Simulation summary

At the PBEsol level, 10H-SiC (P3m1, No. 156) (at a pressure of 12 GPa) (remark: without LO-TO splitting) shows a highest-frequency Γ mode without LO–TO splitting of 993 1/cm. Experiment gives SiC (3-layer polytype, F-43m) at ambient pressure a highest zone-centre phonon of 795 cm⁻¹ (Raman).

At the r2SCAN with spin–orbit coupling level, FeMnTaGe (F-43m, No. 216) (remark: The undoped crystal's own electrons and holes change the coefficient by 10 μV/K or more up to 10¹⁸ per cm³ at 600 K and up to 10¹⁹ at 900 K, and the second set's often at heavier doping and lower temperature too. Those values hang on the gap, and on giving electrons and holes the same relaxation time. HSE06 gives these bands a gap of 1.21 eV) shows an undoped electrical conductivity over relaxation time at room temperature of 7.1e-05 ×10¹⁸ per Ω m s, an undoped electrical conductivity over relaxation time at 600 K of 0.043 ×10¹⁸ per Ω m s and an undoped electrical conductivity over relaxation time at 900 K of 0.56 ×10¹⁸ per Ω m s.

According to r2SCAN, AlFe14Ti (Cmmm, No. 65) has a Ti 3d contribution to N(E_F) in states per eV per Ti atom of 0.33, a Fe 3d contribution to N(E_F) in states per eV per Fe atom of 0.46 and an Al 3p contribution to N(E_F) in states per eV per Al atom of 0.31.

At the r2SCAN+rVV10 level, C11H10N4O3S2 (P-1, No. 2) shows a hull distance of 300 meV/atom, a cohesive energy of the solid of 4.86 eV per atom and a density of 1.67 g/cm3.

At the r2SCAN level, ZnCoHfSc (P4mm, No. 99) shows a shear modulus of 65.3 GPa, a Young's modulus of elasticity of 163 GPa, a Poisson's ratio (μ) of 0.25, a density of 8.49 g/cm3, a B of 108 GPa and a universal anisotropic index of 0.20.

According to B3PW91, ordered Ga0.75Al0.25As0.75Sb0.25 (R3m, No. 160) (+2.4% (0001) biaxial strain) has a theoretical smallest direct gap of 0.851 eV.

According to r2SCAN+rVV10, Mo4Nb(100) (I4/m, No. 87) (d_slab = 3.5 Å) has a DOS within ~0.2 eV of E_F of 1.005 states/eV per atom.

According to r2SCAN+rVV10, the 121Sb Mössbauer spectrum of AgK2SbS4 (Pnn2, No. 34) has a δ_IS (Sb, rel. to InSb) of 2.36 mm/s, an eQV_zz(Sb) of -0.86 mm/s, a zz component of the Sb electric-field-gradient tensor in its principal axis system of 1.97 ×10²¹ V/m² and an antimony electric field gradient (EFG) asymmetry parameter of 0.65.

At the rSCAN level, In replacing Mg in half-Heusler NiMgSb (site fraction 1/8) (remark: doubtful: it includes the strain energy of another functional's geometry) shows a substitution energy of 0.58 eV.

At the r2SCAN level, AuSc4PSe2 (P2/m, No. 10) shows a bulk modulus B_0 of 88 GPa.

At the r2SCAN+rVV10 level, Cs4VS4 (P42/nmc) shows a fully spin-polarised energy range at the top of the valence band of 1.56 eV and an onset of opposite-spin states above the bottom of the conduction band of 0.75 eV.

At the PBEsol+DMFT level, HfTi2CrN4 (R3m, No. 160) (at a pressure of 6 GPa) shows a theoretical band gap of 0.00 eV.

According to r2SCAN, IrFe2 (Cmcm, No. 63) (remark: metallic, and in good metals electrons carry most of the heat) has an electronic thermal conductivity at room temperature from the Wiedemann–Franz law (PBEsol) of 39 W/m-K, a Pugh ratio (K/G) of 2.14, a longitudinal elastic wave velocity (v_l) of 5.28 km s⁻¹, a shear-wave speed c_s of 2.83 km s⁻¹, an average sound velocity of 3.17 km s⁻¹, a Debye temperature θ_D of 400 K and a minimum lattice thermal conductivity κ_min of 1.1 W/m-K.

According to r2SCAN+rVV10, CuPt5As(001) (P4/mmm, No. 123) has an E_surf of 1.29 J m⁻².

According to r2SCAN+rVV10, Im-3m Mo(111) on C2/c ZrMo2O8(20-1) has a minimum distance across the interface d_min of 1.89 angstrom and an interfacial dipole energy of -1.67 eV.

At the HSE06 level, Sb substituting for Si (next to 3 Ru, 4 Sc and 2 Ti) in Sc2TiRu3Si3 (Cm) (1 in 9) shows a DOS within ~0.4 eV of E_F of 0.277 states/eV per atom.

At the r2SCAN and r2SCAN+rVV10 level, C3H5NO2SZn (P212121, No. 19) (remark: signs depend on the cell's orientation) shows a lattice-mediated part of the Pockels coefficient r41 of -0.10 pm/V, a lattice-mediated part of the Pockels coefficient r52 of 0.45 pm/V and a lattice-mediated part of the Pockels coefficient r63 of 0.31 pm/V.

At the r2SCAN level, CuYSe2 (P3m1, No. 156) shows an elastic tensor component C11 of 122 GPa, an elastic tensor component C12 of 43.4 GPa, an elastic tensor component C13 of 40.3 GPa, an elastic tensor component C33 of 119 GPa, an elastic tensor component C44 of 23.1 GPa and an elastic tensor component C14 of 7.9 GPa.

According to r2SCAN+rVV10, amorphous La–Nb–Si–Bi–O (18 at.% La, 6.8 at.% Nb, 6.1 at.% Si, 5 at.% Bi and 64 at.% O) (remark: a learned potential made the glass) has a κ_min (Cahill-Pohl, 300 K) of 0.72 W/m-K, a high-T Cahill-Watson-Pohl minimum thermal conductivity of 0.77 W/m-K, a longitudinal sound velocity of 4.26 km s⁻¹ and a transverse sound velocity v_t of 2.14 km s⁻¹.

According to r2SCAN, Sr6Mg2In (Fmmm) has an elastic tensor component C11 of 36.2 GPa, an elastic tensor component C12 of 13.5 GPa, an elastic tensor component C13 of 4.5 GPa, an elastic tensor component C22 of 24.7 GPa, an elastic tensor component C23 of 13.6 GPa and an elastic tensor component C33 of 35.3 GPa.

According to r2SCAN+rVV10 and r2SCAN, ordered MgTe0.25Se0.5S0.25 (P-4m2, No. 115) has a Frohlich constant for electrons of 0.707, an e⁻ polaron binding energy of 31 meV, a polaronic electron mass of 0.27 m_0 and an effective LO phonon energy ħω_LO of 43 meV.

According to HISS+SOC, a (010) film of ordered Mg0.5Hg0.5S (ca. 9 Å thick, in the ordered crystal's own setting) has an ionisation energy of 6.62 eV.

According to r2SCAN, NiTiScSi2 (C2/m, No. 12) has an interband contribution to ε_2 at 0.5 eV of 42, an interband contribution to ε_2 at 0.75 eV of 40, an interband contribution to ε_2 at 1 eV of 33, an interband contribution to ε_2 at 1.25 eV of 20, an interband contribution to ε_2 at 1.5 eV of 19 and an interband contribution to ε_2 at 2 eV of 20.

According to GW (G0W0@r2SCAN), post-aragonite SrCO3 (Pmmn, No. 59) has a theoretical band gap of 8.10 eV.

According to HSE06 with spin–orbit coupling, electrons in LuTlTe2 (R-3m, No. 166) has a thermopower at room temperature for a doping level of 1e+18 cm⁻³ of -582 μV/K, a thermopower at room temperature for a doping level of 1e+19 cm⁻³ of -385 μV/K, a thermopower at room temperature for a doping level of 1e+20 cm⁻³ of -196 μV/K and a thermopower at room temperature for a doping level of 1e+21 cm⁻³ of -51 μV/K.

According to r2SCAN, PdMnGe (Pnma, No. 62) has a formation energy of -0.38 eV per atom.

At the r2SCAN level, MgCeGeH (P4/nmm, No. 129) shows a m(Ce) of 0.93 μ_B and a m(Ge) of -0.03 μ_B.

According to PBE0, CdCl2 (R-3m, No. 166) has a theoretical smallest direct band-gap energy E_g,dir of 5.88 eV. When it is measured, the band gap is 6.4 eV (single crystal, near-normal-incidence reflectance).

According to r2SCAN, V3H4 (Fd-3m, No. 227) has a formation energy of -0.19 eV per atom.

At the r2SCAN+U level, Cr3Mn2LiO8 (R3m, No. 160) shows a μ_0M_s of 0.56 T.

According to r2SCAN shifted to the HSE06 gap, AgPS2 (C2/c) has a static index of refraction (electronic only) of 2.57, an ε_∞ of 6.59, a refractive index n (λ = 589 nm) of 2.79, a Δn(λ → ∞) of 0.227, a birefringence Δn at 589 nm of 0.244 and an optical absorption edge at 1 μm⁻¹ (direct transitions only) of 2.60 eV.

According to HSE06, MnTlK2I6 (P1, No. 1) has a theoretical band gap of 0.13 eV.